First-principles data

According to r²SCAN+U, Cs3Mn2Cl2F5 (space group I4/mmm) has a calculated least direct gap of 4.97 eV.
According to r²SCAN+rVV10, a neutral Rb monovacancy in Rb2ReFCl5 (space group I4mm) (supercell of 36 atoms) has a net spin moment of the cell of 11 μB and a largest spin moment on one atom of 1.483 μB.
According to r²SCAN+U+rVV10, Fe2H2Br7 (space group P1) has a formation energy of -0.47 eV/atom.
At the revM06 level, neutral Te on the Cd site in CdZn3S2Te2 (space group Pm) (supercell of 32 atoms) shows a calculated widest gap near the Fermi level of 3.108 eV and a calculated gap between filled and empty levels of 3.108 eV.
At the r2SCAN meta-GGA level, cuprorivaite (CaCuSi4O10) shows an elastic constant (C11) of 227 GPa, an elastic constant (C12) of 98.8 GPa, an elastic constant (C13) of 63.2 GPa, an elastic constant (C33) of 135 GPa, an elastic constant (C44) of 23.9 GPa and an elastic constant (C66) of 64.6 GPa.
At the r²SCAN+rVV10 level, ferroelectric orthorhombic ZrO2 (100) with a MgAg (100) overlayer (remark: this method failed a lab check: work of separation) shows a work of separation of 1.28 J/m².
At the r2SCAN meta-GGA level, the barium neodymium manganese sulfide BaNd2MnS5 (space group I4/mcm) shows a field gradient Vzz (Ba) of -3.58 ×10²¹ V/m², a field gradient's asymmetry (Ba) of 0.00, a quadrupole coupling size (Ba) of 20.4 MHz, a highest NQR line (Ba) of 10.2 MHz, a field gradient Vzz (Mn) of -3.68 ×10²¹ V/m² and a field gradient's asymmetry (Mn) of 0.00.
At the DFT-LDA level, the (110) surface of Mg-Fe-Rh compound MgFe4Rh5 (space group P4/mmm) (4.2 Å thick) shows a density of states within about 0.2 eV of the Fermi level of 0.923 states/eV per atom, a spin polarisation near the Fermi level of -15.14 % and a largest spin moment on one atom of 3.165 μB.
At the vdW-DF3-opt1 level, TaRh2Al5 (space group I4/mmm) (at 6 GPa) shows a volume of 14.2 Å³/atom.
At the r²SCAN+rVV10 level, the 119Sn Mössbauer spectrum of Ba6Sn2NS (space group Fm-3m) shows an isomer shift against CaSnO3 or SnO2 (Sn) of 2.00 mm/s and a quadrupole splitting (Sn) of 0.00 mm/s.
According to r²SCAN+rVV10, In (101) in contact with Ti-ended CaTiO3 (010) (remark: this method failed a lab check: a work of adhesion's change between two substrates) has a work of separation of 0.64 J/m², a work of adhesion (at most twice the metal's surface energy) of 0.64 J/m² and a contact angle of 76 degrees.
At the DFT-LDA level, a substitutional In impurity at the Sn site in magnesium cadmium tin oxide MgCd3Sn2O8 (space group Imm2) (1 in every 4 substituted) (remark: doubtful) shows a net spin moment of the cell of 0.000 μB and a largest spin moment on one atom of 0.000 μB.
At the r²SCAN+rVV10 level, K2Sc2PuS6 (space group C2/m) shows an electron density of states mass of 8.8 m_e, an effective density of conduction states at 300 K of 6.5e+20 per cm³, a distance to the next conduction band of its spin of 0.14 eV, a distance to the conduction bottom of the other spin of 1.02 eV, a hole mass of 1.3 m_e and a hole density of states mass of 1.2 m_e.
According to r²SCAN+rVV10, the palladium tin sulfide PdSnS3 (space group C2/m) has an energy above hull of 88 meV/atom, a cohesive energy of 3.84 eV/atom, a density of 4.57 g/cm³ and a formation energy with spin-orbit coupling of -0.409 eV/atom.
As measured, HfGeO4 (I41/a) has a volume of 10.34 Å³/atom (diffraction). According to DFT (PBEsol), HfGeO4 (space group I-4m2) has a volume of 12.2 Å³/atom.
At the r²SCAN+U level, TlCeBr4 (space group C2/c) shows an electron density of states mass of 16 m_e, an effective density of conduction states at 300 K of 1.6e+21 per cm³, a distance to the next conduction band of its spin of 0.00 eV, a distance to the conduction bottom of the other spin of 0.87 eV, a hole density of states mass of 25 m_e and an effective density of valence states at 300 K of 3.1e+21 per cm³.
At the r²SCAN+rVV10 level, Ba4GeP4 (space group P-43n) shows a mean Bader charge (Ba) of 1.35 e, a mean Bader charge (Ge) of 0.51 e and a mean Bader charge (P) of -1.47 e.
According to r²SCAN+U+rVV10, the gold titanium fluoride AuTiF6 (space group P-1) has a net magnetic moment of 0.00 μB/atom.
At the r²SCAN+U level, LiCr(PO4)(OH) (space group P-1) shows an other spins edge below the valence band top of 0.98 eV and an other spins edge above the conduction band bottom of 0.76 eV.
At the r2SCAN meta-GGA level, MnMoF6 (space group R-3) shows a density of 3.997 g/cm³, a mean distance to the nearest neighbour of 1.986 Å, a lattice constant a of 5.210 Å, a lattice constant c of 14.04 Å and a mean distance from the Mo site to its 6 nearest neighbours of 1.975 Å.
At the r2SCAN meta-GGA level, the La-Ga-Al compound La8Ga2Al (space group Immm) shows a volume of 30.7 Å³/atom.
As measured, Mg3Sb2 (P-3m1) has a band gap of 0.82 eV (0 K). According to HSE06 hybrid DFT, the magnesium antimonide Mg3Sb2 (space group R-3c) has a calculated band gap of 0.38 eV.
At the r2SCAN meta-GGA level, a substitutional Si impurity at the Al site (site 1 of 4) in Ag-Cu-Al compound Ag5Cu2Al7 (space group P-6m2) (dopant: Si, 14.3%) (remark: doubtful: the cells may differ in a second way, such as a distortion that only some of them made, so their differences needn't come from the stated change) shows a density of states within about 0.4 eV of the Fermi level of 0.231 states/eV per atom.
According to HSE12, Ca2ZnCdP2 (space group Cm) (1 + 1 superlattice) has a median energy of the optical transitions of 4.242 eV.
At the MACE-MPA-0 (machine-learned potential) level, InGa3P3Sb (space group Pm) (sheared by +4.5% between the [010] and [100] axes) shows a lowest optical phonon at the zone centre (negative if imaginary) of 49.90 cm⁻¹.
At the r2SCAN meta-GGA level, the barium gold silicide BaAu3Si (space group P4/nmm) shows a calculated band gap of 0.00 eV.
According to r²SCAN+rVV10, Ag2BaS2 (0001) with a LaCu2 (0001) overlayer (remark: this method failed a lab check: work of separation) has a work of separation of 1.81 J/m².
According to r2SCAN meta-GGA, the yttrium rhodium iridium germanide Y2RhIrGe2 (space group Pmc2_1) has an electrons per atom (filled shells, Y 4d) of 2.1, a band centre from the Fermi level (filled shells, Y 4d) of -2.60 eV, an electrons per atom (filled shells, Rh 4d) of 8.4, a band centre from the Fermi level (filled shells, Rh 4d) of -2.66 eV, an electrons per atom (filled shells, Ir 5d) of 8.0 and a band centre from the Fermi level (filled shells, Ir 5d) of -2.92 eV.
According to r²SCAN with HSE06 band edges, an Er monovacancy in terbium erbium silver selenide TbErAg2Se4 (space group Cmm2) (growth conditions giving the lowest defect formation energy) (remark: further charges may be stable) has a formation energy with Fermi level at valence band top (charge -2) of 2.73 eV and a formation energy with Fermi level at valence band top (charge -3) of 2.90 eV.
At the r²SCAN+rVV10 level, the rubidium iron sulfide Rb4FeS4 (space group P4_2/nmc) shows a mean Bader charge (Rb) of 0.80 e, a mean Bader charge (Fe) of 1.13 e and a mean Bader charge (S) of -1.09 e.
At the r²SCAN + spin-orbit coupling level, the strontium calcium iron hydride SrCa2FeH8 (space group P-3m1) shows a valence spin splitting of 0.00 meV, a valence spin splitting coefficient α of 0.00 eV Å, a conduction spin splitting of 0.00 meV and a conduction spin splitting coefficient α of 0.00 eV Å.
At the HSE06 + spin-orbit coupling level, the CdS0.4375Se0.4375Te0.125/InAs heterojunction (substrate: GaSb(110)) (remark: this method failed a lab check: barrier for electrons) shows an electron barrier from the first layer into the second of -0.353 eV.